Simulation summary

When LaGa3 in C2/m is calculated with r2SCAN meta-GGA, the reflectivity at 450 nm is 57 %, the reflectivity at 550 nm is 56 %, the reflectivity at 633 nm is 56 % and the reflectivity at 650 nm is 56 %. We ran MACE-MPA-0 (machine-learned potential) on Ti5Cu in P4/mmm and found that its lowest zone-center optical phonon frequency (negative if imaginary) is 96.70 cm⁻¹. When InTe-I is calculated with r2SCAN+rVV10, the modulus of rigidity (G) is 15.5 GPa, the tensile modulus is 38.7 GPa, the Poisson coefficient is 0.25, the density is 6.28 g/cm3, the inverse volume compressibility is 24.6 GPa and the universal anisotropic index is 0.22. Experimentally, it has a density of 6.29 g/cm³ (tetragonal) and a bulk modulus of 28.7 GPa (high-pressure diffraction). We ran HSE06 + SOC on hole carriers in Ge3TeSe2 in P3m1 and found that its maximum PF/τ at 300 K is 15 ×10¹⁰ W/(m K² s), its maximum PF/τ at 600 K is 43 ×10¹⁰ W/(m K² s) and its maximum PF/τ at 900 K is 74 ×10¹⁰ W/(m K² s). We ran HSEsol on Mg2ZnAl intermetallic in Amm2 and found that its D(E) averaged from about 0.2 eV below to about 0.2 eV above EF is 0.295 states/eV per atom and its average Fermi velocity is 11.43 10⁵ m/s. When Pb3Ca/a-HfSiO4 is calculated with r2SCAN with HSE06 band edges (remark: a learned potential made the glass; doubtful), the p-type SBH is 5.204 eV. When LiGeTaO5 in C2/c is calculated with r2SCAN shifted to the HSE06 gap, the n∞ is 1.87, the ε_inf is 3.48, the n(589 nm) is 1.90, the long-wavelength birefringence is 0.084, the optical anisotropy Δn (589 nm) is 0.094 and the constringence is 36. We ran r2SCAN+rVV10 on Rb4OBr2 in I4/mmm (remark: without LO-TO splitting) and found that its highest optical phonon frequency at Γ is 251 cm⁻¹. We ran r2SCAN with HSE06 band edges on O-site C in monoclinic HfO2 in P21/c (Wyckoff position 4e (0.43, 0.17, 0.66), at the chemical potential limit most favorable to the defect) and found that its formation energy in the +4 charge state with the Fermi level at the valence band maximum is -5.82 eV, its formation energy in the +3 charge state with the Fermi level at the valence band maximum is -3.64 eV, its formation energy in the +1 charge state with the Fermi level at the valence band maximum is 1.83 eV and its formation energy in the -1 charge state with the Fermi level at the valence band maximum is 7.75 eV. We ran r2SCAN with HSE06 band edges on F-site O in silver titanium fluoride Ag2TiF6 in P42/mnm (Wyckoff 8j, x = 0.32, y = 0.32, z = 0.37) (remark: further charges may be stable) and found that its acceptor ionization energy (0/-) is 1.92 eV and its trap depth Ec − Et (0/-) is 2.30 eV. We ran PET-OMat-S (machine-learned potential) on ordered Hg0.125Zn0.875S0.5Se0.5 in P3m1 and found that its shear modulus (VRH average) is 27.82 GPa, its polycrystalline Young's modulus (Hill) is 72.10 GPa, its C11 is 95.65 GPa, its C12 is 42.90 GPa, its C13 is 34.21 GPa and its C33 is 116.2 GPa. When BeSiAsP in Cc is calculated with r2SCAN meta-GGA, the total (electronic + ionic) dielectric constant ε0 for screening of a point charge is 10.3. When VWCu2 intermetallic in Cmmm is calculated with DFT-LDA, the D(E) averaged from about 0.2 eV below to about 0.2 eV above EF is 0.949 states/eV per atom and the average Fermi velocity is 3.862 10⁵ m/s. We ran r2SCAN+rVV10 on CH5N5O in Fdd2 and found that its N 2p PDOS per atom integrated over occupied states is 3.6 and its occupied N 2p band centre relative to the VBM is -5.45 eV. We ran r2SCAN meta-GGA on ZrPt6Zn intermetallic in P4/mmm and found that its ratio of absorption cross-section to particle volume for a small sphere suspended in water at wavelengths of 400 to 700 nm is 8.6 μm²/μm³ and its ratio of absorption cross-section to particle volume for a small sphere suspended in water at wavelengths of 700 to 1350 nm is 3.7 μm²/μm³. When the magnesium hafnium sulfide MgHf4S8 in F-43m is calculated with r2SCAN+rVV10, the minimum plasma frequency over polarization directions is 2.91 eV, the second-highest principal plasma energy divided by the highest is 1, the integrated solar absorptance A_sol of an optically flat surface is 72 %, the daylight transmittance at a film thickness of 200 nm is 37 %, the −ε1/ε2 at 555 nm is 0.00 and the spectral reflectance at 555 nm is 18 %.